First-principles data

GaAuBi2 (R3m), at 3 GPa by PBEsol → mean atomic volume 29 A^3/atom
Y2AlN3 (Immm), biaxially strained by +0.8% in the (010) plane by PET-OMat-S (machine-learned potential) → mean atomic volume 13 A^3/atom
ilmenite-type magnesium metastannate (R-3) by HSE06 → mean atomic volume 11 A^3/atom
GaBAs2 (I-42d) by r2SCAN → mean atomic volume 18 A^3/atom
BaCu2SnS4 (P3121) by r2SCAN0 → mean atomic volume 23 A^3/atom
rock-salt rubidium fluoride (Fm-3m) by PBEsol → mean atomic volume 22 A^3/atom [observed: volume = 22.43 Å³/atom (diffraction)]
YPdCdGe2 (F222) by HSE06 → mean atomic volume 19 A^3/atom
LaScHfPt2 (I-4m2) by r2SCAN → mean atomic volume 23 A^3/atom